First-principles data

1. MgCdSiS4 [I-4, tetragonal]: G0W0 from r2SCAN least direct gap by G0W0 from r2SCAN 4.52 eV, excess of the least direct gap over the band gap by G0W0 from r2SCAN 0.25 eV
2. 1T-HfSe2 [P-3m1], start: r²SCAN: G0W0 from r2SCAN least direct gap by G0W0 from r2SCAN 2.59 eV, excess of the least direct gap over the band gap by G0W0 from r2SCAN 1.03 eV; vs experiment: smallest direct gap 2.02 eV (1T, reflectivity)